{"formula": "C12H18N4", "sg": "P21/c", "xc": "r2SCAN+rVV10", "pressure coefficient of the band gap dE_g/dP [meV/GPa]": 28.9, "calculated band gap volume deformation potential [eV]": -0.32, "calculated direct-gap volume deformation potential aV [eV]": 0.16, "modulus of hydrostatic compression [GPa]": 11.2}
{"formula": "La2Br5", "sg": "P21/m", "xc": "r2SCAN+rVV10", "pressure coefficient of the band gap dE_g/dP [meV/GPa]": -27.8, "calculated band gap volume deformation potential [eV]": 0.79, "calculated direct-gap volume deformation potential aV [eV]": 0.05, "volume scaling exponent of the magnetic moment": 0.08, "modulus of hydrostatic compression [GPa]": 28.2}
{"formula": "Mg2Al3VS8", "sg": "R-3m", "xc": "r2SCAN", "pressure coefficient of the band gap dE_g/dP [meV/GPa]": -12.9, "calculated band gap volume deformation potential [eV]": 1.12, "calculated direct-gap volume deformation potential aV [eV]": 1.10, "volume scaling exponent of the magnetic moment": 0.21, "modulus of hydrostatic compression [GPa]": 86.8}
{"formula": "CsRbMgF4", "sg": "I4mm", "xc": "r2SCAN", "pressure coefficient of the band gap dE_g/dP [meV/GPa]": 162, "calculated band gap volume deformation potential [eV]": -6.11, "calculated direct-gap volume deformation potential aV [eV]": -6.57, "modulus of hydrostatic compression [GPa]": 37.8}
{"formula": "SrAlSnH", "sg": "P3m1", "xc": "r2SCAN", "pressure coefficient of the band gap dE_g/dP [meV/GPa]": 11.3, "calculated band gap volume deformation potential [eV]": -0.47, "calculated direct-gap volume deformation potential aV [eV]": 0.25, "modulus of hydrostatic compression [GPa]": 41.7}
{"formula": "gamma-CoV2O6", "xc": "r2SCAN+U", "pressure coefficient of the band gap dE_g/dP [meV/GPa]": -29.8, "calculated band gap volume deformation potential [eV]": 2.86, "calculated direct-gap volume deformation potential aV [eV]": 0.71, "volume scaling exponent of the magnetic moment": -0.05, "modulus of hydrostatic compression [GPa]": 95.7}
{"formula": "C20H16N2O8", "sg": "P-1", "xc": "r2SCAN+rVV10", "pressure coefficient of the band gap dE_g/dP [meV/GPa]": -50.0, "calculated band gap volume deformation potential [eV]": 0.70, "calculated direct-gap volume deformation potential aV [eV]": 0.58, "modulus of hydrostatic compression [GPa]": 13.9}
{"formula": "Bi(HSeO3)(SeO3)", "sg": "Cc", "xc": "r2SCAN+rVV10", "pressure coefficient of the band gap dE_g/dP [meV/GPa]": -71.9, "calculated band gap volume deformation potential [eV]": 1.75, "calculated direct-gap volume deformation potential aV [eV]": 1.49, "modulus of hydrostatic compression [GPa]": 24.4}
{"formula": "CsC6HO4Cl2·2H2O", "sg": "P21/c", "xc": "r2SCAN+rVV10", "pressure coefficient of the band gap dE_g/dP [meV/GPa]": -54.2, "calculated band gap volume deformation potential [eV]": 0.92, "calculated direct-gap volume deformation potential aV [eV]": 0.93, "modulus of hydrostatic compression [GPa]": 17.0}
{"formula": "CuMg4Al9Si9O36", "sg": "P2", "xc": "r2SCAN", "pressure coefficient of the band gap dE_g/dP [meV/GPa]": 5.6, "calculated band gap volume deformation potential [eV]": -0.72, "calculated direct-gap volume deformation potential aV [eV]": -0.72, "modulus of hydrostatic compression [GPa]": 128}
{"formula": "BaPdTe", "sg": "P63/mmc", "xc": "r2SCAN+rVV10", "pressure coefficient of the band gap dE_g/dP [meV/GPa]": 9.4, "calculated band gap volume deformation potential [eV]": -0.52, "calculated direct-gap volume deformation potential aV [eV]": -1.95, "modulus of hydrostatic compression [GPa]": 55.3}
{"formula": "FeAsO4", "sg": "P6422", "xc": "r2SCAN+U", "pressure coefficient of the band gap dE_g/dP [meV/GPa]": 47.6, "calculated band gap volume deformation potential [eV]": -3.89, "calculated direct-gap volume deformation potential aV [eV]": -2.98, "volume scaling exponent of the magnetic moment": 0.02, "modulus of hydrostatic compression [GPa]": 81.8}
{"formula": "ordered Hg0.5Cd0.5Te", "sg": "I-42d", "xc": "r2SCAN+rVV10", "pressure coefficient of the band gap dE_g/dP [meV/GPa]": 65.5, "calculated band gap volume deformation potential [eV]": -2.82, "calculated direct-gap volume deformation potential aV [eV]": -2.82, "modulus of hydrostatic compression [GPa]": 43.0}
{"formula": "Cu2Mg11O13", "sg": "C2/m", "xc": "r2SCAN", "pressure coefficient of the band gap dE_g/dP [meV/GPa]": -14.1, "calculated band gap volume deformation potential [eV]": 2.22, "calculated direct-gap volume deformation potential aV [eV]": 1.85, "volume scaling exponent of the magnetic moment": -0.12, "modulus of hydrostatic compression [GPa]": 158}
{"formula": "K2CrCl5·H2O", "sg": "Pnma", "xc": "r2SCAN+U", "pressure coefficient of the band gap dE_g/dP [meV/GPa]": -51.9, "calculated band gap volume deformation potential [eV]": 0.82, "calculated direct-gap volume deformation potential aV [eV]": 0.50, "volume scaling exponent of the magnetic moment": 0.05, "modulus of hydrostatic compression [GPa]": 15.8}
{"formula": "cubic RbCdF3", "sg": "Pm-3m", "xc": "r2SCAN", "pressure coefficient of the band gap dE_g/dP [meV/GPa]": 17.2, "calculated band gap volume deformation potential [eV]": -1.13, "calculated direct-gap volume deformation potential aV [eV]": -7.00, "modulus of hydrostatic compression [GPa]": 65.8, "measured": "bulk modulus 61.4 GPa (adiabatic)"}
{"formula": "C8H8ClN3S", "sg": "P-1", "xc": "r2SCAN+rVV10", "pressure coefficient of the band gap dE_g/dP [meV/GPa]": 0.1, "calculated band gap volume deformation potential [eV]": 0.00, "calculated direct-gap volume deformation potential aV [eV]": 0.51, "modulus of hydrostatic compression [GPa]": 12.0}
{"formula": "AgCoTeO6", "sg": "Cc", "xc": "r2SCAN+U", "pressure coefficient of the band gap dE_g/dP [meV/GPa]": -8.3, "calculated band gap volume deformation potential [eV]": 0.85, "calculated direct-gap volume deformation potential aV [eV]": 0.62, "volume scaling exponent of the magnetic moment": 0.47, "modulus of hydrostatic compression [GPa]": 103}
{"formula": "MgVP2O7", "sg": "C2", "xc": "r2SCAN+U", "pressure coefficient of the band gap dE_g/dP [meV/GPa]": 11.4, "calculated band gap volume deformation potential [eV]": -1.47, "calculated direct-gap volume deformation potential aV [eV]": -1.64, "volume scaling exponent of the magnetic moment": 0.03, "modulus of hydrostatic compression [GPa]": 130}
{"formula": "AsS", "sg": "P212121", "xc": "r2SCAN+rVV10", "pressure coefficient of the band gap dE_g/dP [meV/GPa]": -130, "calculated band gap volume deformation potential [eV]": 1.13, "calculated direct-gap volume deformation potential aV [eV]": 0.75, "modulus of hydrostatic compression [GPa]": 8.7, "measured": "AsS (P21/c): bulk modulus 8.1 GPa (energy-dispersive X-ray diffraction)"}
{"formula": "Ca5P3H", "sg": "P63/mcm", "xc": "r2SCAN", "pressure coefficient of the band gap dE_g/dP [meV/GPa]": -33.9, "calculated band gap volume deformation potential [eV]": 1.77, "calculated direct-gap volume deformation potential aV [eV]": 1.39, "modulus of hydrostatic compression [GPa]": 52.2}
{"formula": "SrAl2O(BO3)2", "sg": "R-3c", "xc": "r2SCAN", "pressure coefficient of the band gap dE_g/dP [meV/GPa]": 34.2, "calculated band gap volume deformation potential [eV]": -3.51, "calculated direct-gap volume deformation potential aV [eV]": -3.51, "modulus of hydrostatic compression [GPa]": 103}
{"formula": "Mn2Zr3Se8", "sg": "C2/m", "xc": "r2SCAN+rVV10", "pressure coefficient of the band gap dE_g/dP [meV/GPa]": -98.8, "calculated band gap volume deformation potential [eV]": 4.27, "calculated direct-gap volume deformation potential aV [eV]": 3.69, "volume scaling exponent of the magnetic moment": 0.13, "modulus of hydrostatic compression [GPa]": 43.2}
{"formula": "OsSbS", "sg": "P21/c", "xc": "r2SCAN", "pressure coefficient of the band gap dE_g/dP [meV/GPa]": 9.0, "calculated band gap volume deformation potential [eV]": -1.44, "calculated direct-gap volume deformation potential aV [eV]": -2.87, "modulus of hydrostatic compression [GPa]": 159}